DFT results

Fe$_{3}$Br$_{5}$F$_{2}$ (P2/m) by r²SCAN+U+rVV10 → average volume per atom 23.5 A^3/atom
delafossite LaCuO$_{2}$ (R$\bar{3}$m) by PBEsol → average volume per atom 17.7 A^3/atom; vs experimental value: volume 18.10 Å³/atom (diffraction)
LaBC$_{8}$ (C2/m) by PBE → average volume per atom 11.8 A^3/atom
CsCl-type RuAl, at 3 GPa by PBE → average volume per atom 13.5 A^3/atom; vs experimental value: RuAl (Pm-3m) at ambient pressure: volume 13.39 Å³/atom (diffraction)
TlInCl$_{4}$ (I$\bar{4}$2m) by r²SCAN+rVV10 → average volume per atom 32.1 A^3/atom
AlIn$_{3}$N$_{4}$ (P$\bar{4}$3m) by PET-OMat-S (machine-learned potential) → average volume per atom 14.5 A^3/atom
wurtzite-stannite Cu2ZnGeS4 (Pmn21) by PBE → average volume per atom 19.1 A^3/atom
LuScW$_{2}$N$_{6}$ (C2/c) by r²SCAN+rVV10 → average volume per atom 13.8 A^3/atom
NaLiGeS3 (Cc) by r²SCAN+rVV10 → average volume per atom 22.1 A^3/atom
Ca3TlN (Pm-3m) by PBE → average volume per atom 24.2 A^3/atom
Lu13Ni6 (Im-3) by r2SCAN → average volume per atom 23.0 A^3/atom
B20 PtAl (P213), at 6 GPa by r2SCAN → average volume per atom 14.1 A^3/atom
double perovskite Cs$_{2}$CuInBr$_{6}$, at 1.5 GPa by PET-OMat-S (machine-learned potential) → average volume per atom 31.0 A^3/atom
Ba$_{2}$YPaO$_{6}$ (R$\bar{3}$) by r²SCAN+rVV10 → average volume per atom 16.6 A^3/atom
LiBiSe$_{2}$ (R$\bar{3}$m) by PET-OMAD-S (machine-learned potential) → average volume per atom 23.3 A^3/atom
NaGeNbO5 (P21/c) by r²SCAN+rVV10 → average volume per atom 12.7 A^3/atom; vs experimental value: volume 12.87 Å³/atom (diffraction)
RbLiCu$_{2}$Cl$_{4}$ (I222) by r²SCAN+rVV10 → average volume per atom 24.2 A^3/atom
TcN (P6$_{3}$/mmc) by r2SCAN → average volume per atom 9.6 A^3/atom
TlHgCl$_{3}$ (Pnma) by r²SCAN+rVV10 → average volume per atom 27.8 A^3/atom
LiSbS2 (Pmm2) by r2SCAN → average volume per atom 22.9 A^3/atom
half-Heusler TiCoAs by r2SCAN → average volume per atom 14.4 A^3/atom
NaIr2As2 (I4/mmm) by r2SCAN → average volume per atom 19.8 A^3/atom
AgCeNSe (P4/nmm) by r2SCAN → average volume per atom 18.9 A^3/atom
Zn$_{2}$STe (P$\bar{4}$m2) by PBEsol+D3(BJ)+U → average volume per atom 22.2 A^3/atom
SiGe (P-6m2), -1.2% biaxial strain in the (10-10) plane by SevenNet-l3i5 (machine-learned potential) → average volume per atom 21.6 A^3/atom
CeRu2Al5 (Immm) by PBE → average volume per atom 17.7 A^3/atom
BiSbS$_{3}$ (R3m) by LDA → average volume per atom 23.6 A^3/atom
Ni$_{3}$Y$_{2}$S$_{2}$ (R$\bar{3}$m) by PBE → average volume per atom 17.1 A^3/atom
Li2Au3Sn (P-3m1) by r2SCAN → average volume per atom 16.8 A^3/atom
Li$_{4}$UO$_{5}$ (I4/m) by HSE06 → average volume per atom 9.9 A^3/atom
CoRh$_{2}$Al$_{3}$ (P$\bar{3}$m1) by PBEsol → average volume per atom 12.6 A^3/atom
MgPdPt$_{3}$In$_{3}$ (R$\bar{3}$m) by PBEsol → average volume per atom 16.9 A^3/atom